DFT results

r2SCAN+rVV10 gives C₂P₂Te₃ [Pnma, No. 62] a calculated density of 3.892 g/cc, a mean nearest-neighbour distance of 1.869 Å, a lattice constant a of 10.82 Å, a lattice parameter b of 15.04 Å, a unit cell dimension c of 4.916 Å and an average distance from the P site to its first coordination shell of 1.591 Å.
r2SCAN+rVV10 gives rubidium yttrium scandium telluride (Rb₃YSc₂Te₆) [C2/m, No. 12] an average volume per atom of 35 Å3/atom.
r2SCAN+rVV10 with HSE06 band edges predicts that antimony-site carbon (C_Sb) in ZnAlSbTe [R3m, No. 160] (in the growth limit that most favours this defect) has a defect formation enthalpy with the Fermi energy at midgap of 1.53 eV.
r2SCAN with HSE06 band edges gives hydrogen at an interstitial site (Hᵢ) in CaMg₃(CO₃)₄ [R32, No. 155] (in the growth limit that most favours this defect) a defect formation enthalpy with the Fermi energy at midgap of 2.00 eV.
r²SCAN predicts that the Sc-Ti-Sn compound Sc₅Ti₅Sn₆ [Amm2, No. 38] has a total spin moment M_spin with spin–orbit coupling (SOC) of 4.99 μB per formula unit.
HSE06 predicts that S on O's site in YScO2(O2) [Cm] (site 2a at 0.78 0 0.66) has a (+4/+3) thermodynamic transition level above the valence band edge of 1.31 eV and a (+4/+3) thermodynamic transition level below the conduction band edge of 4.14 eV.
LDA predicts that AlB2-type ScB2 [P6/mmm] (+0.8% biaxial strain in the (0001) plane) has a frequency of the lowest Γ-point optical mode (negative values denote imaginary frequencies) of 431.7 cm-1.
r²SCAN predicts that BaC4O4 [I4/mcm] (at 600 K) has a κ_lat of 1.8 W m-1 K-1, a κ_L (isotopically pure) of 1.8 W m-1 K-1, a κ_L at 100 nm grain size of 1.5 W m-1 K-1, a thermal diffusivity α (lattice only) of 0.76 mm²/s and an isochoric heat capacity per unit volume of 2.35 MJ/(m³ K).
PBEsol predicts that the Cd-Nb-Ni compound CdNbNi₂ [P4/mmm, No. 123] has a stiffness matrix element C33 of 202.3 GPa, a stiffness matrix element C44 of 94.63 GPa, a Poisson's ratio ν_H in the Hill approximation of 0.345, a longitudinal wave velocity of the polycrystalline aggregate of 5.006 km s⁻¹, a v_t (polycrystal) of 2.437 km s⁻¹ and a Debye temperature from elastic constants of 337.0 K.
r2SCAN+U predicts that thallium vanadium tungsten oxide (TlV₂WO₈) [C2/m, No. 12] has a V spin moment magnitude (with SOC) of 0.18 μB, a W spin moment magnitude (with SOC) of 0.33 μB and a total spin moment M_spin with spin–orbit coupling (SOC) of 0.98 μB per formula unit.
r2SCAN+D3(BJ) predicts that C₁₃H₁₀N₄Te₅ [C2, No. 5] (ε_biax = +1.5% in the (010) plane) (remark: doubtful) has an average electron effective mass of 4.83 m_e.
r²SCAN gives Ba₃O₂(O₂) [P4/nmm, No. 129] a formation enthalpy of -2.5 eV/atom.
r²SCAN predicts that the Sr-In-Ga compound Sr₃In₉Ga₂ [Immm, No. 71] has a ρλ figure of merit along the worst transport axis of 28.7 ×10⁻¹⁶ Ω m².
r2SCAN+U shifted to the HSE06 gap predicts that SmFeGe₂O₇ [P2₁/c, No. 14] has a long-wavelength refractive index of 1.90, an optical permittivity ε_opt of 3.61, a refractive index at a wavelength of 589 nm of 1.94, a birefringence in the long-wavelength limit of 0.093, a Δn at 589 nm of 0.105 and an Abbe number V_d of 31.
r²SCAN predicts that Sr2MgAu4Zn3 [P-4m2] has a ρλ figure of merit along the worst transport axis of 21.4 ×10⁻¹⁶ Ω m².
r²SCAN predicts that barium calcium indium oxide (BaCa₂In₆O₁₂) [P6̄, No. 174] (remark: signs depend on the cell's orientation) has a Pockels coefficient r22 of 0.26 pm/V and a Pockels coefficient r11 of -0.08 pm/V.
r²SCAN gives NdTiGe [P4/nmm] a ρλ figure of merit along the worst transport axis of 23.6 ×10⁻¹⁶ Ω m² and a transport spin polarisation of 39 %.
r²SCAN gives Ba2Pt2Zn [Fdd2] an EFG V_zz (Ba) of 13.0 ×10²¹ V/m², a (V_xx − V_yy)/V_zz at the Ba site of 0.80, a Ba quadrupolar coupling magnitude of 74.2 MHz, a highest ν_NQR(Ba) of 40.9 MHz, an EFG V_zz (Zn) of -7.11 ×10²¹ V/m² and a (V_xx − V_yy)/V_zz at the Zn site of 0.08.
r²SCAN gives SrCu(CO₃)₂ [P1̄, No. 2] a bulk-to-shear modulus ratio of 2.35, a longitudinal speed of sound of 5.04 km s⁻¹, a transverse sound velocity of 2.63 km s⁻¹, a Debye sound velocity v_D of 2.94 km s⁻¹, a T_Debye of 384 K and a minimum lattice thermal conductivity of 1.1 W m-1 K-1.
r²SCAN gives orthorhombic BeSiN2 [Pna21] (at 600 K) a frequency at which the normalised accumulated lattice thermal conductivity reaches 50% of 217 cm-1 and a frequency at which the normalised accumulated lattice thermal conductivity reaches 90% of 502 cm-1.
HLE17 gives gallium aluminum nitride (Ga₂AlN₃) [F222, No. 22] a calculated electronic band gap of 3.0 eV. When Ga2AlN3 (alloy, P63mc) is measured, the band gap is 4.09 eV (film, photoluminescence peak).
r²SCAN predicts that the Mg-Pd-Al compound Mg₄Pd₅Al [P4/mmm, No. 123] has a mean Bader charge on magnesium atoms of 1.58 e, a mean Bader charge on palladium atoms of -1.64 e and a mean Bader charge on aluminum atoms of 1.87 e.
r²SCAN gives the Hf-V-Mo compound Hf₂V₃Mo [R3̄m, No. 166] a calculated density of 10.1 g/cc.
LAK gives Pb substituting for Ga (site 2 of 2) in GaAlB2N4 [P3m1] (25% Pb) (remark: doubtful) a net spin magnetisation per cell of 0.445 μB and a largest single-site spin moment (m_max) of 0.135 μB.